## full-Heusler Ru2TiSi
HSE results
computed Eg^dir: 1.25 eV

## monoclinic TbDyCl3 in C2/m
r2SCAN+rVV10 results
remark: 4f levels left out
computed Eg^dir: 0.95 eV

## triclinic C24H22K2O12P4 in P-1
HSE results
computed Eg^dir: 3.92 eV
computed energy gap including spin-orbit interaction: 3.92 eV

## monoclinic Cs2GaH3P4O14 in P21/c
r²SCAN results
computed Eg^dir: 5.93 eV

## monoclinic K2CuIn3Se6 in C2/c
HSE results
computed Eg^dir: 1.83 eV

## hexagonal Sr2Cu2SbP in P-6m2
HSE results
computed Eg^dir: 0.48 eV
computed energy gap including spin-orbit interaction: 0.00 eV

## hexagonal KLaO2 in P63/mmc
r²SCAN results
computed Eg^dir: 4.29 eV

## orthorhombic CsCuO2 in Cmcm
r2SCAN+U results
computed Eg^dir: 1.80 eV

## triclinic C24H23NO5S in P1
HSE results
computed Eg^dir: 2.99 eV
computed energy gap including spin-orbit interaction: 2.99 eV

## monoclinic LiGaW2O8 in P2/c
r²SCAN results
computed Eg^dir: 3.67 eV
computed energy gap including spin-orbit interaction: 3.61 eV

## monoclinic Bi2PdAuO6 in P21/c
HSE results
computed Eg^dir: 1.38 eV

## tetragonal Rb2VBr4Cl2 in I4/mmm
HSE results
computed Eg^dir: 1.75 eV

## monoclinic GaAlO3
HSE results
computed Eg^dir: 5.22 eV
computed energy gap including spin-orbit interaction: 5.15 eV
D_calc: 4.88 g/cm^3
signed distance to the hull of all other phases (positive above): 1 meV/atom
experiment: GaAlO3 (alloy, R-3c): band gap 6.45 eV (film, XPS energy-loss onset)

## trigonal SmDyCF2 in P3m1
HSE results
remark: 4f levels left out
computed Eg^dir: 1.92 eV

## hexagonal LuMoO3 in P6322
r²SCAN results
computed Eg^dir: 1.33 eV

## Bi4GeTe6S in P-3m1
HSE results
computed Eg^dir: 0.76 eV
computed energy gap including spin-orbit interaction: 0.00 eV